DFT results

Within r2SCAN+U, TlGa2NpBr6 (space group P2_1/c, #14) is found to have a magnitude of m_s(Np) with SOC of 3.65 μ_B and a total spin magnetic moment with spin-orbit coupling of 3.88 μB per formula unit.
ZrTi3Au4Al4 (space group C2/m, #12) was studied in r2SCAN, where its E_form equals -0.57 eV atom⁻¹.
Electrons in AlGeO3 (space group P-31m, #162) was studied in HSE06 + spin-orbit coupling, where its S at carrier concentration 1e+18 cm⁻³ and T = 300 K equals -384 μV/K, its S at carrier concentration 1e+19 cm⁻³ and T = 300 K equals -195 μV/K and its S at carrier concentration 1e+20 cm⁻³ and T = 300 K equals -60 μV/K.
Sr3Ca4Au4 (space group Immm, #71) was studied in r2SCAN, where its density of states at the Fermi energy including spin-orbit interaction equals 0.73 per eV per atom.
RbLi2Bi (space group Fm-3m, #225) was studied in LDA, where its E_form equals -0.45 eV atom⁻¹.
The O 1s core level of Sr3YRhO6 (space group R-3c, #167) was studied in HSE06, where its binding energy with respect to the top of the valence band equals 527.28 eV.
La2Ir2Al (space group Immm, #71) was studied in r2SCAN, where its magnitude of e²qQ/h at the Al site equals 14.3 MHz and its position of the highest-frequency peak in the aluminum NQR spectrum equals 4.15 MHz.
Within r2SCAN+rVV10, PbO (space group Cmcm) is found to have an EFG V_zz (Pb) of -47.2 ×10²¹ V/m², an EFG asymmetry parameter η at the Pb site of 0.02, an EFG V_zz (O) of 1.01 ×10²¹ V/m², an EFG asymmetry parameter η at the O site of 0.23, a magnitude of e²qQ/h at the O site of 0.625 MHz and a position of the highest-frequency peak in the oxygen NQR spectrum of 0.185 MHz.
Y8IrGa2 (space group C2/m) was studied in r2SCAN, where its n(Ga 4p) per atom summed over filled states equals 2.6 and its gallium 4p band centre (filled states only, Fermi level at zero) equals -1.68 eV.
Within r2SCAN, CaNi2Ge2 (space group I4/mmm) is found to have a magnetization M of 0.00 μB per atom.
Cs2KInBr4 (space group P2/m) (at 1.5 GPa) was studied in r2SCAN, where its softest optical mode frequency at q = 0 (negative if unstable) equals 13.99 1/cm, its mean clamped-ion dielectric constant equals 3.132 and its directionally averaged long-wavelength refractive index equals 1.770.
Electrons in La3AuO6 (space group P2/m, #10) was studied in HSE06 + spin-orbit coupling, where its S at carrier concentration 1e+18 cm⁻³ and T = 900 K equals -691 μV/K, its S at carrier concentration 1e+19 cm⁻³ and T = 900 K equals -493 μV/K, its S at carrier concentration 1e+20 cm⁻³ and T = 900 K equals -297 μV/K and its S at carrier concentration 1e+21 cm⁻³ and T = 900 K equals -116 μV/K.
Pb4SiGe3 (space group Pmm2, #25) was studied in SevenNet-l3i5 (machine-learned potential) (remark: doubtful: it relaxed to a cell whose proportions differ from the given one's by over 8%), where its E_form equals 0.17 eV atom⁻¹.
a cubic Ag(100) contact on cubic Ag3PO4(110) was studied in r2SCAN+rVV10 with HSE06 band edges (remark: this method failed a lab check: a barrier's change between two metals on one substrate), where its n-type barrier height equals 0.720 eV and its p-type barrier height equals 1.05 eV.
thorium oxytelluride (ThOTe) (space group P4/nmm, #129) was studied in HSEsol, where its lattice constant a equals 4.099 Å and its length of lattice vector c equals 7.496 Å. Experimentally, ThOTe (P4/nmm) has a = 4.117, c = 7.529 Å (100 K, diffraction).
Within r2SCAN, Ca2LaBiO6 (space group P2_1/c, #14) is found to have a hole effective mass m_h* at 2° from the (001) normal of 1.4 m_e, a m_h at 2° to [100] of 4.7 m_e and a m_h* (∥ b) of 4.7 m_e.
Within PBEsol, a neutral Na vacancy in Na2PdH4 (space group I4/mmm) (28-atom cell, from the pure elements) is found to have a defect formation enthalpy ΔH_f of 3.74 eV.
The (011) facet of LiTbO2 (space group Pnma, #62) (top layer O, then Li, from the bulk band edges) was studied in HSE06 (remark: 4f levels left out), where its surface ionization energy equals 6.41 eV.
Within HSE06, a nearest-neighbor Mg_Zr–Nb_Zr pair in monoclinic zirconia (space group P2_1/c, #14) is found to have an E(−/2−) - E_VBM of 4.24 eV, an E_CBM - E(−/2−) of 0.96 eV, an E(2−/3−) - E_VBM of 4.83 eV and an E_CBM - E(2−/3−) of 0.38 eV.
TlGdSeS (space group R3m, #160) was studied in r2SCAN+rVV10, where its EFG V_zz (Se) equals 3.24 ×10²¹ V/m², its EFG asymmetry parameter η at the Se site equals 0.01, its EFG V_zz (S) equals 0.91 ×10²¹ V/m², its EFG asymmetry parameter η at the S site equals 0.02, its magnitude of e²qQ/h at the S site equals 1.52 MHz and its position of the highest-frequency peak in the sulfur NQR spectrum equals 0.761 MHz.
WTiSi2 (space group Pmn21) (-1.2% biaxial strain in the (010) plane) was studied in r2SCAN, where its first-shell W bond distance (max.) equals 2.560 Å and its out-of-plane strain ε_⊥ for the (010) orientation equals 1.165 %.
Within r2SCAN+rVV10, the (010) surface of MgAlBO4 (space group Pnma) is found to have a surface ionization energy of 5.11 eV.
Ba2NpPuO6 (space group C2/m, #12) was studied in r2SCAN+U, where its E_hull equals 1 meV/atom and its density equals 8.31 g/cm^3.
Within PET-MAD-S 1.6 (machine-learned potential), Al3PBi2 (space group P4/mmm, #123) (remark: without LO-TO splitting) is found to have a maximum zone-center phonon frequency (no LO-TO splitting) of 315 1/cm.